Calculated properties

| Formula | Space group | System | Theory | Remark | Result | measured |
|---|---|---|---|---|---|---|
| ordered CuGaTe$_{0.5}$S$_{1.5}$ | No. 5 | - | DFT-r2SCAN | - | r.m.s. amplitude of vibration of copper parallel to the a axis at 298 K 0.117 Å; rms displacement of Cu along the b axis at 298 K 0.124 Å; u$_{rms}$,∥c(Cu, 298 K) 0.120 Å; r.m.s. amplitude of vibration of gallium parallel to the a axis at 298 K 0.093 Å; rms displacement of Ga along the b axis at 298 K 0.094 Å; u$_{rms}$,∥c(Ga, 298 K) 0.096 Å | - |
| HgPb$_2$O$_2$Br$_2$ | No. 12 | - | r2SCAN+rVV10 | - | convex hull distance ΔE$_{hull}$ 0.0 meV per atom; cohesive energy 3.29 eV atom⁻¹; mass per unit volume 8.33 g cm⁻³; formation energy E$_f$ calculated with spin–orbit coupling (SOC) -0.975 eV atom⁻¹ | - |
| Cu$_4$Mg$_3$Sc | No. 123 | - | DFT-r2SCAN | - | bulk modulus B 80 GPa | - |
| V$_2$TiCrO$_6$ | No. 146 | - | r2SCAN + SOC | - | MAE per unit volume -0.20 MJ/m³; magnetic anisotropy energy (MAE) -0.042 meV per magnetic atom | - |
| InPdGe | No. 216 | - | DFT-r2SCAN | - | reflectance at 450 nm 72 %; reflectance at 550 nm 60 %; reflectance at 633 nm 52 %; reflectance at 650 nm 51 % | - |
| HfScCa$_2$O$_6$ | No. 14 | - | DFT-r2SCAN | - | electron occupation of the 3d subshell per scandium atom 1.2; mean energy of the filled scandium 3d states measured from the Fermi level -2.18 eV; electron occupation of the 5d subshell per hafnium atom 1.8; mean energy of the filled hafnium 5d states measured from the Fermi level -2.64 eV; electron occupation of the 2p subshell per oxygen atom 5.0; mean energy of the filled oxygen 2p states measured from the Fermi level -1.58 eV | - |
| CuRhMg$_4$La$_2$ | No. 38 | - | DFT-r2SCAN | - | bulk modulus B 51 GPa | - |
| IrTaGe | No. 189 | on the lattice of TaNiGe | DFT-r2SCAN | - | calculated band gap E$_g$ 0.00 eV | unstrained IrTaGe (cubic half-Heusler (LiAlSi-type), F-43m): band gap = 1.64 eV (ceramic, 300 K, UV-vis diffuse reflectance) |
| zinc-blende boron phosphide | - | - | DFT-HSE06 | - | calculated band gap E$_g$ 1.98 eV | band gap = 2.0 eV (300 K) |
| Zn$_2$AgBa | No. 59 | - | DFT-r2SCAN | - | electric field gradient (EFG) V$_{zz}$ at zinc nuclei 5.73 ×10²¹ V/m²; EFG asymmetry (Zn) 0.45; absolute value of the nuclear quadrupole coupling constant of zinc 16.9 MHz; frequency of the uppermost Zn NQR line 4.88 MHz | - |
| WPm$_6$O$_{12}$ | No. 148 | - | DFT-r2SCAN | - | m$_e$* (DOS) 14 m_0; effective conduction band density of states (300 K) 1.3e+21 cm^-3; CB1–CB2 separation 0.05 eV; effective mass of holes 3.5 m_0; valence band DOS mass 11 m_0; hole effective density of states (Nv) at 300 K 9e+20 cm^-3 | - |
| PbHgMnO4 | Imma | - | r2SCAN+U | - | magnetic moment per atom 0.00 μB per atom | - |
| 2H-tantalum(IV) sulfide | - | - | r2SCAN+rVV10 | - | magnetic moment per atom 0.00 μB per atom | - |
| NiLuF$_6$ | No. 12 | - | DFT-HSE06 | - | maximum magnitude of the atomic-sphere moment μ(Ni) 0.84 μB | - |
| a-Ge$_{44}$Si$_{23}$Se$_{33}$ | - | - | r2SCAN+rVV10 | a learned potential made the glass | harmonic vibrational heat capacity per unit mass at 500 K 0.373 J g⁻¹ K⁻¹; harmonic vibrational heat capacity per unit mass at 600 K 0.377 J g⁻¹ K⁻¹ | - |
| Ce$_{0.743}$Zr$_{0.257}$O$_2$ | No. 225 | random-alloy phase | DFT-HSE06 | - | calculated band gap E$_g$ 3.53 eV | - |